Calculated properties

r2SCAN run on GdScS₃ (gadolinium scandium sulfide) (Pnma, #62) finished: mean atomic volume = 21.6 A^3/atom [experimental value: volume = 21.24 Å³/atom (diffraction)]
HSE06 run on ordered Ta₄Al₀.₅Ga₀.₅Ge (P422, #89), -2.4% biaxial strain in the (001) plane finished: mean atomic volume = 16.4 A^3/atom
r2SCAN run on 10H-zinc sulfide finished: mean atomic volume = 19.6 A^3/atom [experimental value: volume = 19.76 Å³/atom (10-layer polytype, diffraction)]
BLYP run on CaGaAlS₄ (calcium gallium aluminum sulfide) (P4/nbm, #125) finished: mean atomic volume = 24.0 A^3/atom
r2SCAN run on La₃Ir₀.₁₂₅Ta₀.₈₇₅O₇ (Cmcm, #63), statistically disordered mixed crystal (remark: The cell didn't keep the structure that is given, since the atoms of one kind of site moved 0.14 Å together, so its values are those of a distorted form) finished: mean atomic volume = 15.0 A^3/atom
r2SCAN run on NbIr₆Zn₅ intermetallic (Cmmm, #65) finished: mean atomic volume = 14.0 A^3/atom
r2SCAN+SOC run on TaMoN2 (Pmm2) finished: mean atomic volume = 10.4 A^3/atom
r2SCAN+rVV10 run on K₃BS₃ (P2₁/c, #14) finished: mean atomic volume = 25.3 A^3/atom [experimental value: volume = 25.76 Å³/atom (diffraction)]
BEEF-vdW run on CoAu₄Mg₃ intermetallic (I4/mmm, #139) finished: mean atomic volume = 17.5 A^3/atom
r2SCAN run on Ba2Sr3Ca (C2/c) finished: mean atomic volume = 58.4 A^3/atom
rev-vdW-DF2 run on Ca₃La₃Bi₂Te₄ (calcium lanthanum bismuth telluride) (P3̄m1, #164) finished: mean atomic volume = 33.6 A^3/atom
PBEsol run on CdGePAs (P1, #1) finished: mean atomic volume = 23.5 A^3/atom
MACE-MPA-0+D3(BJ) (machine-learned potential) run on ordered MgAl₀.₅Ga₁.₅O₄ (R3̄m, #166) finished: mean atomic volume = 10.3 A^3/atom
r2SCAN run on La₃Cu₃Al intermetallic (Cmcm, #63) finished: mean atomic volume = 23.1 A^3/atom
r2SCAN run on Sr₂Pt₃Au₄ intermetallic (Fmmm, #69) finished: mean atomic volume = 20.1 A^3/atom
r2SCAN run on ordered NbPtIn₀.₅Al₀.₅ (Pm, #6) finished: mean atomic volume = 19.3 A^3/atom